Computed values

According to rev-vdW-DF2, HfGeTe4 (P21/m) has a volume of 32.8 Å³ per atom. When HfGeTe4 (Cmc21) is measured, the volume is 29.03 Å³/atom (290 K, diffraction).